Calculated properties

rSCAN gives Al2AsSb (space group P-4m2, no. 115) (+2% equibiaxial strain in (001), other strain components zero) a min. optical phonon freq. at Γ (imag. as negative) of 91.10 cm-1. DFT-PBEsol gives LiAlGe (space group P4/nmm) a min. optical phonon freq. at Γ (imag. as negative) of 76.34 cm-1. DFT-PBEsol predicts that Ca2N (space group R-3m) has a min. optical phonon freq. at Γ (imag. as negative) of 170.8 cm-1. PET-OMAD-S (machine-learned potential) gives CaAl2Ga2 (space group P-3m1) a min. optical phonon freq. at Γ (imag. as negative) of 106.8 cm-1. MACE-MPA-0+D3(BJ) (machine-learned potential) gives Ga2TeSe (space group P3m1, no. 156) a min. optical phonon freq. at Γ (imag. as negative) of 23.41 cm-1. DFT (r2SCAN) predicts that NiAs-type SnCu (space group P63/mmc) has a min. optical phonon freq. at Γ (imag. as negative) of 109.1 cm-1. DFT-PBEsol predicts that RuNi (space group R-3m, no. 166) has a min. optical phonon freq. at Γ (imag. as negative) of 141.2 cm-1, a ρph(300 K) in the ab plane of 10.23 micro-ohm cm, a c-axis ρe-ph at 300 K of 11.11 micro-ohm cm, a total EPC strength λ of 0.480 and an electron mean free path at 300 K of 5.078 nm. DFT (r2SCAN) predicts that WPtGe2 (space group Fm-3m, no. 225) has a min. optical phonon freq. at Γ (imag. as negative) of 120.7 cm-1, a total EPC strength λ of 0.331 and an electron mean free path at 300 K of 12.24 nm. modified Tersoff (force field) gives hexagonal diamond silicon (space group P63/mmc, no. 194) (strained +0.75% in shear between [1-100] and [11-20]) a min. optical phonon freq. at Γ (imag. as negative) of 183.8 cm-1. DFT (r2SCAN) predicts that Ru3Cu (space group P-6m2, no. 187) has a min. optical phonon freq. at Γ (imag. as negative) of 100.9 cm-1, a ρph(300 K) in the ab plane of 9.069 micro-ohm cm, a c-axis ρe-ph at 300 K of 14.29 micro-ohm cm, a total EPC strength λ of 0.390 and an electron mean free path at 300 K of 7.045 nm. DFT-PBEsol gives GaAl2PAs2 (space group P3m1, no. 156) a min. optical phonon freq. at Γ (imag. as negative) of 61.24 cm-1, a κl,avg (300 K) of 30.75 W m⁻¹ K⁻¹, a phonon thermal conductivity perpendicular to the c-axis at 300 K of 35.26 W m⁻¹ K⁻¹, a c-axis lattice thermal conductivity at 300 K of 21.75 W m⁻¹ K⁻¹ and a lattice thermal conductivity (κxx + κyy + κzz)/3 at 300 K with one isotope per element of 31.08 W m⁻¹ K⁻¹. MEAM (force field) gives rock salt niobium carbide (-1.2% axial strain in the [110] direction) a min. optical phonon freq. at Γ (imag. as negative) of 520.8 cm-1. DFT-PBEsol predicts that Nowotny–Juza lithium zinc arsenide has a min. optical phonon freq. at Γ (imag. as negative) of 182.9 cm-1, a κl,avg (300 K) of 6.594 W m⁻¹ K⁻¹ and a lattice thermal conductivity (κxx + κyy + κzz)/3 at 300 K with one isotope per element of 6.761 W m⁻¹ K⁻¹. DFT-PBEsol gives W3Re2 (space group R-3m) a min. optical phonon freq. at Γ (imag. as negative) of 113.1 cm-1, a ρph(300 K) in the ab plane of 13.88 micro-ohm cm, a c-axis ρe-ph at 300 K of 15.62 micro-ohm cm, a total EPC strength λ of 0.791 and an electron mean free path at 300 K of 4.807 nm. SevenNet-l3i5 (machine-learned potential) predicts that dibarium nitride (space group R-3m, no. 166) (+1% equibiaxial strain in (0001)) has a min. optical phonon freq. at Γ (imag. as negative) of 52.96 cm-1. rSCAN predicts that BeZnS2 (space group P3m1, no. 156) has a min. optical phonon freq. at Γ (imag. as negative) of 115.4 cm-1. DFT-PBEsol predicts that fluorite-type barium chloride (P = 4 GPa) has a min. optical phonon freq. at Γ (imag. as negative) of 165.7 cm-1, a κl,avg (300 K) of 7.089 W m⁻¹ K⁻¹ and a lattice thermal conductivity (κxx + κyy + κzz)/3 at 300 K with one isotope per element of 7.212 W m⁻¹ K⁻¹. PET-OMat-S (machine-learned potential) predicts that TaTiMoP3 (space group P3m1, no. 156) has a min. optical phonon freq. at Γ (imag. as negative) of 132.4 cm-1. DFT-PBEsol gives zinc oxide a min. optical phonon freq. at Γ (imag. as negative) of 87.53 cm-1. DFT-PBEsol gives NbMoRuC (space group P-6m2, no. 187) a min. optical phonon freq. at Γ (imag. as negative) of 58.96 cm-1, a ρph(300 K) in the ab plane of 30.84 micro-ohm cm, a c-axis ρe-ph at 300 K of 53.84 micro-ohm cm, a total EPC strength λ of 0.729 and an electron mean free path at 300 K of 2.917 nm. DFT-PBEsol predicts that WMoB (space group P3m1, no. 156) has a min. optical phonon freq. at Γ (imag. as negative) of 177.6 cm-1, a ρph(300 K) in the ab plane of 14.45 micro-ohm cm, a c-axis ρe-ph at 300 K of 8.819 micro-ohm cm, a total EPC strength λ of 0.337 and an electron mean free path at 300 K of 9.144 nm. DFT-PBEsol gives nickel monoboride (space group Cmcm, no. 63) (+1% equibiaxial strain in (001)) a min. optical phonon freq. at Γ (imag. as negative) of 204.5 cm-1, a total EPC strength λ of 0.226 and an electron mean free path at 300 K of 11.42 nm. PET-MAD-S 1.6 (machine-learned potential) predicts that TaSiC2 (space group P3m1, no. 156) has a min. optical phonon freq. at Γ (imag. as negative) of 86.17 cm-1. EAM (force field) gives Fe4Ni (space group Fmmm, no. 69) a min. optical phonon freq. at Γ (imag. as negative) of 52.32 cm-1. MACE-MPA-0+D3(BJ) (machine-learned potential) predicts that Zr3Ge3N8 (space group Imm2, no. 44) has a min. optical phonon freq. at Γ (imag. as negative) of 73.99 cm-1. PET-OMAD-S (machine-learned potential) gives W2Ge3 (space group I4/mmm, no. 139) a min. optical phonon freq. at Γ (imag. as negative) of 84.44 cm-1. EAM (force field) gives TaTiMo (space group P3m1, no. 156) a min. optical phonon freq. at Γ (imag. as negative) of 104.6 cm-1. DFT (r2SCAN) gives titanium (space group P6/mmm, no. 191) a min. optical phonon freq. at Γ (imag. as negative) of 154.8 cm-1, a ρph(300 K) in the ab plane of 57.99 micro-ohm cm, a c-axis ρe-ph at 300 K of 54.94 micro-ohm cm, a total EPC strength λ of 0.371 and an electron mean free path at 300 K of 3.782 nm. When Ti (P63/mmc) is measured, the resistivity is 48 μΩ cm (single crystal, along c, 273 K). When Ti (hcp (α), P63/mmc) is measured, the resistivity is 46.9 μΩ cm (single crystal, in the basal plane, 300 K). When Ti (hcp, P63/mmc) is measured, the electron–phonon coupling constant is 0.38. DFT-PBE predicts that InGaSe2 (space group P4/mmm, no. 123) has a min. optical phonon freq. at Γ (imag. as negative) of 49.83 cm-1. MACE-MPA-0 (machine-learned potential) gives ZrMoN2 (space group P-6m2) (remark: doubtful: it relaxed to a cell whose proportions differ from the given one's by over 8%) a min. optical phonon freq. at Γ (imag. as negative) of -87.70 cm-1. DFT (LDA) gives zirconia (space group P42/nmc, no. 137) a min. optical phonon freq. at Γ (imag. as negative) of 144.9 cm-1, an average electronic part of the relative permittivity of 5.613, a zero-frequency electronic refractive index (directional average) of 2.369 and an optical anisotropy Δn (ne − no) of -0.106. Experiment gives it an electronic permittivity of 4.9 (tetragonal, average over directions). Experiment gives ZrO2 (baddeleyite, P21/c) a size of the birefringence of 0.07 (single crystal, at 589 nm). Experiment gives ZrO2 (tetragonal, P42/nmc) a refractive index of 2.05 (film, visible region, approximate). DFT-PBEsol predicts that anatase titanium dioxide (P = 3 GPa) has a min. optical phonon freq. at Γ (imag. as negative) of 147.5 cm-1, a κl,avg (300 K) of 10.40 W m⁻¹ K⁻¹, a phonon thermal conductivity perpendicular to the c-axis at 300 K of 12.52 W m⁻¹ K⁻¹, a c-axis lattice thermal conductivity at 300 K of 6.152 W m⁻¹ K⁻¹ and a lattice thermal conductivity (κxx + κyy + κzz)/3 at 300 K with one isotope per element of 10.43 W m⁻¹ K⁻¹. In the lab, TiO2 (I41/amd) shows a thermal conductivity of 13.9 W/(m K) (film, 345 nm, in the basal plane, 295 K, beam-offset time-domain thermoreflectance) and a thermal conductivity of 4.3 W/(m K) (film, 345 nm, along c, 295 K, time-domain thermoreflectance). In the lab, TiO2 (anatase, I41/amd) shows a thermal conductivity of 5.7 W/(m K) (300 nm polycrystalline sputtered film, through-thickness, electrical conductivity below 3 S/m, pulsed light heating thermoreflectance).